{"compound": "Ta₂Mo₂CN", "space_group": "I4̄m2, tetragonal", "system": "(100) surface, 6.5 Å thick film", "method": "DFT-PBE", "remark": "doubtful: it includes the strain energy of another functional's geometry", "surface energy σ [J/m²]": 2.1}
{"compound": "CsCl-type YTl", "method": "PBEsol with the coupling to phonons", "γ [mJ/(mol K²)]": 5.12}
{"compound": "rock-salt sodium fluoride", "space_group": "Fm3̄m, cubic", "method": "DFT-PBEsol", "theoretical energy band gap [eV]": 6.2, "expt.": "band gap 11.0 eV"}
{"compound": "TiCuSiAs", "space_group": "P4/nmm, tetragonal", "method": "DFT-r2SCAN", "electrical resistivity due to phonon scattering at 300 K in the direction of highest conductivity, calculated with r²SCAN [μΩ-cm]": 18.49, "resistivity anisotropy ρ_max/ρ_min (r2SCAN)": 2.97, "phonon contribution to the resistivity at 77 K (Ziman formula, r2SCAN meta-GGA) [μΩ-cm]": 2.07, "r2SCAN phonon-limited TCR at 300 K [% per K]": 0.41, "Drude momentum relaxation time at T = 300 K calculated with r²SCAN [fs]": 20.3, "intraband plasma energy at the r2SCAN level [eV]": 3.18}
{"compound": "InGaS2", "space_group": "R3m", "method": "r2SCAN with independent particles and rev-vdW-DF2's gap, where absorption reaches 1 per μm", "threshold energy hν for an absorption coefficient of 1 per micron [eV]": 1.29}
{"compound": "rhombohedral BiI3", "space_group": "R-3", "method": "r2SCAN+D4", "minimum energy spacing between the highest and second-highest valence bands near the band edge [eV]": 0.01, "minimum eigenvalue of the hole effective-mass tensor [m0]": 2.13, "maximum eigenvalue of the hole effective-mass tensor [m0]": 2.78, "splitting between the top two valence bands at the VBM [eV]": 0.20, "average in-plane m_h* [m0]": 2.13}
{"compound": "wurtzite indium phosphide", "method": "DFT-PBEsol", "remark": "without LO-TO splitting", "highest Γ-point phonon frequency [cm⁻¹]": 326, "expt.": "InP (zinc blende (B3), F-43m): highest zone-centre phonon 306.9 cm⁻¹ (confocal micro-Raman)"}
{"compound": "delta′-NbN", "space_group": "P63/mmc", "system": "+1% biaxial strain in the (0001) plane", "method": "PET-MAD-S 1.6 (machine-learned potential)", "lowest ω_opt(Γ) (< 0 if imaginary) [cm⁻¹]": 166.2}
{"compound": "La₃MgBi₅", "space_group": "P6₃/mcm, hexagonal", "method": "r2SCAN+rVV10", "calculated density [g cm⁻³]": 9.06, "ΔE vs. competing phases [meV per atom]": 44, "E_coh [eV per atom]": 3.92, "density of states at the Fermi level [per eV per atom]": 0.58}
{"compound": "AlB2-type titanium diboride", "system": "biaxial ε_∥ = -1%, (0001) plane", "method": "DFT-r2SCAN", "lowest ω_opt(Γ) (< 0 if imaginary) [cm⁻¹]": 527.1, "ρ_ph(300 K) in the ab plane [μΩ-cm]": 5.582, "c-axis ρ_e-ph at 300 K [μΩ-cm]": 7.071, "λ_e-ph": 0.110, "electron mean free path (EMFP) at 300 K [nm]": 40.74, "expt.": "unstrained TiB2 (C32 hexagonal, P6/mmm): resistivity 9 μΩ cm; unstrained TiB2 (P6/mmm): resistivity 6.5 μΩ cm (single crystal, along c, 293 K)"}
{"compound": "zinc-blende BP", "space_group": "F-43m", "system": "at 5 GPa", "method": "PBE+D3", "atomic volume [A^3/atom]": 11, "expt.": "BP (F-43m) at ambient pressure: volume 11.68 Å³/atom (diffraction)"}
{"compound": "ThAgPb", "space_group": "P6₃mc, hexagonal", "method": "DFT-PBEsol", "calculated density [g cm⁻³]": 12.03, "density of states at the Fermi level [per eV per atom]": 0.48}
{"compound": "ZnSiN2", "space_group": "P3m1", "system": "at 4.5 GPa", "method": "DFT-PBEsol", "remark": "without LO-TO splitting", "highest Γ-point phonon frequency [cm⁻¹]": 1020}
{"compound": "EuMn₂GeSi", "space_group": "I4mm, tetragonal", "method": "DFT-r2SCAN", "highest magnetic moment on any atom [Bohr magnetons]": 6.75, "spin polarization ratio at the Fermi energy (absolute value) [%]": 30, "lowest energy among non-FM spin configurations, referenced to FM [meV per magnetic atom]": -122}
{"compound": "BaSrSn", "space_group": "Pnma, orthorhombic", "method": "DFT-PBE", "calculated density [g cm⁻³]": 4.55, "ΔE vs. competing phases [meV per atom]": -24, "E_coh [eV per atom]": 2.87, "density of states at the Fermi level [per eV per atom]": 0.01}
{"compound": "Zn₂FeO₄", "space_group": "C2/c, monoclinic", "method": "r2SCAN+U", "highest magnetic moment on any atom [Bohr magnetons]": 3.36, "volume magnetization μ_0M [T]": 0.00, "lowest energy among non-FM spin configurations, referenced to FM [meV per magnetic atom]": -17}